Simulation summary

At the HSEsol level, beta-disilver telluride in P2_1/c shows a lattice parameter a of 7.904 Å, a lattice constant b of 4.426 Å, a cell parameter along the c axis of 8.958 Å and a lattice parameter β of 122.04 °. When it is measured, a = 8.162, b = 4.467, c = 8.973 Å (monoclinic beta phase, P21/c setting, on the paper's own axes).

At the HSE06 with spin–orbit coupling level, Pb3SnTe4 in P4/mmm shows a σa/τ (undoped, 300 K) of 0.63 ×10¹⁸ per Ω m s, a σa/τ (undoped, 600 K) of 2.3 ×10¹⁸ per Ω m s, a σa/τ (undoped, 900 K) of 5.1 ×10¹⁸ per Ω m s, an intrinsic c-axis conductivity per unit relaxation time (σc/τ) at T = 300 K of 0.62 ×10¹⁸ per Ω m s, an intrinsic c-axis conductivity per unit relaxation time (σc/τ) at T = 600 K of 2.2 ×10¹⁸ per Ω m s and an intrinsic c-axis conductivity per unit relaxation time (σc/τ) at T = 900 K of 5.0 ×10¹⁸ per Ω m s.

According to r2SCAN meta-GGA, monoclinic Ga3ScN4 in Cm has an ε∞ (r2SCAN) of 5.77.

According to r2SCAN+rVV10, 1T-titanium(IV) selenide (remark: has imaginary modes; may be too low, without LO-TO splitting) has a phonon cutoff frequency of 320 cm⁻¹.